Values from experiment

## SiC (6H, P63mc, Z = 6)
Measured results
unit cell volume: 124.2 Å³

## CdCu2GeS4 (Pmn21, 16 atoms per cell, diffraction)
Measured results
unit cell volume: 317.6 Å³

## TaN (P6/mmm, Z = 3, diffraction)
Measured results
unit cell volume: 67.71 Å³

## LiF (NaCl structure, Fm-3m, 8 atoms per cell, 299 K)
Measured results
unit cell volume: 65.3 Å³

## Co2VSn (L2_1 Heusler, Fm-3m, 16 atoms per cell)
Measured results
unit cell volume: 211.7 Å³

## CdH9C4N3O6 (R-3c, hexagonal axes, 138 atoms per cell, 250 K, diffraction)
Measured results
unit cell volume: 1435 Å³

## LuPtBi (half-Heusler (MgAgAs type), F-43m, 12 atoms per cell, single crystal, X-ray diffraction)
Measured results
unit cell volume: 284.9 Å³

## LaSi2Ru3 (P63/m, Z = 2, diffraction)
Measured results
unit cell volume: 198.7 Å³

## GdMgPd (P-62m, 9 atoms per cell, diffraction)
Measured results
unit cell volume: 196.9 Å³

## ScSe (NaCl type, Fm-3m, 8 atoms per cell, 298 K)
Measured results
unit cell volume: 157.3 Å³

## FeRh (CsCl type, Pm-3m, 2 atoms per cell, furnace cooled from 1000 C)
Measured results
unit cell volume: 26.62 Å³

## H2PbC2S2N2Cl2 (P212121, Z = 4, 293 K, diffraction)
Measured results
unit cell volume: 772.6 Å³